Formula	Symmetry	Functional	Remark	Static permittivity	expt.
BaReH₉ (barium rhenium hydride)	Cmcm	r2SCAN meta-GGA	-	10.7	-
NaNb₃O₈ (sodium niobium oxide)	Ibam	r2SCAN meta-GGA	-	44.1	-
BeZn₃O₄ (beryllium zinc oxide)	P4̄m2	r2SCAN+D3(BJ)	-	9.1	-
alpha-Ni2P2O7	P21/c	r2SCAN+U and HSE06	-	6.7	-
Ba3NiTa2O9	P-3m1	r2SCAN+U, with HSE06's ε∞	-	25.8	static permittivity = 23 (polycrystal, microwave permittivity)
Cs2Gd6N2Te7	C2/m	r2SCAN+rVV10 and PBEsol	-	16.7	-
ZnGeO₃ ilmenite	-	r2SCANh	-	13.5	-
PbAs₂O₆	P3̄1m	r2SCAN meta-GGA	-	18.5	-
V₉S₈ (vanadium sulfide)	P1	r2SCAN+U and HSE06	-	20.1	-
scheelite-type LiScF₄	-	r2SCAN meta-GGA	-	9.9	-
Cs₂PdTe₂ (cesium palladium telluride)	Immm	r2SCAN meta-GGA	doubtful	9.6	-
NbS₃-I	-	r2SCAN and r2SCAN+rVV10	-	10.4	-
Al₄Si₃GeP₄	Cm	r2SCAN meta-GGA	-	10.7	-
anhydrite-type NaClO₄	-	r2SCAN meta-GGA	-	4.9	static permittivity = 5.4 (298 K, at 60 MHz)
AgGeSbO5	C2/c	r2SCAN meta-GGA	-	10.3	-
K2YInO4	P2/m	r2SCAN+D3(BJ)	-	11.5	-